Simulation summary

With DFT (r2SCAN), we obtain for pyrite-type copper diselenide (remark: metallic, and in good metals electrons carry most of the heat) an electronic contribution to the thermal conductivity at 300 K (Wiedemann–Franz law) of 13 W/mK, a bulk modulus divided by modulus of rigidity of 2.49, a longitudinal wave velocity of 4.18 km s⁻¹, a shear wave velocity of 2.14 km s⁻¹, an average acoustic velocity of 2.39 km s⁻¹, a Debye temperature TD of 266 K and a minimum phonon thermal conductivity of 0.66 W/mK. Experiment gives it a Debye temperature of 250 K (calorimetric, low-temperature specific heat).
Calculations on Sc7BiO4Se8 in I4mm with DFT (r2SCAN) yield a formation energy of -2.23 eV per atom.
With vdW-DF3-opt1, we obtain for ZnRu₂W in Fm-3m (pressure: 7.5 GPa) a density of states within about 0.2 eV of the Fermi energy of 0.156 states/eV per atom and a Fermi velocity averaged over the Fermi surface of 5.262 10⁵ m/s.
Calculations on SrAgIn6 in P4/mmm with DFT (r2SCAN) yield a bare plasma frequency ωpl of 4.76 eV, an rms band velocity at the Fermi level of 9.29 ×10⁵ m/s, a ρ0λ product of 21.2 ×10⁻¹⁶ Ω m², a ħω_p,min of 3.69 eV, a Drude plasma energy (maximum over directions) of 5.21 eV and a resistivity scaling figure of merit ρλ for the best axis of 18.3 ×10⁻¹⁶ Ω m².
With HSE06 + spin-orbit coupling, we obtain for AuSr₂Sb in Fm-3m an intrinsic Seebeck coefficient at 600 K with DOS scattering of 171 uV/K and an intrinsic Seebeck coefficient at 900 K with DOS scattering of 192 uV/K.
With hybrid DFT (HSE06), we obtain for pyrite-type germanium oxide an average volume per atom of 8.6 A^3/atom. When GeO2 (P42/mnm) is measured, the volume is 9.22 Å³/atom (diffraction).
With DFT (r2SCAN), we obtain for Al₆Ir₇Si₈ in Im-3m a net magnetization of 0.00 μ_B/atom.
With DFT (r2SCAN), we obtain for Sr2YCu3O6 in P4/mmm a formation energy of -2.13 eV per atom.
With GAM, we obtain for NiSi2 in Fm-3m (+3.6% biaxial strain in the (111) plane) a ρλ perpendicular to the c-axis of 11.16 10⁻¹⁶ Ω m² and a ρλ along the c-axis of 13.38 10⁻¹⁶ Ω m².
With DFT (r2SCAN), we obtain for PtTa₅ in C2/m a bulk elastic modulus of 226 GPa.
Calculations on AuPdAgMg in Pmmm with PET-OMAD-S (machine-learned potential) yield a G_VRH of 54.35 GPa, a Young's modulus (Voigt–Reuss–Hill average) of 141.9 GPa, a Voigt-Reuss-Hill Poisson ratio ν_VRH of 0.305, a longitudinal acoustic velocity (polycrystalline average) of 4.141 km s⁻¹, a vt (polycrystal) of 2.192 km s⁻¹ and a Debye temperature ΘD from the average sound velocity of 289.6 K.
Calculations on Sc3GaO6 in Cmc21 with DFT (r2SCAN) yield an average electron effective mass of 4.10 mₑ.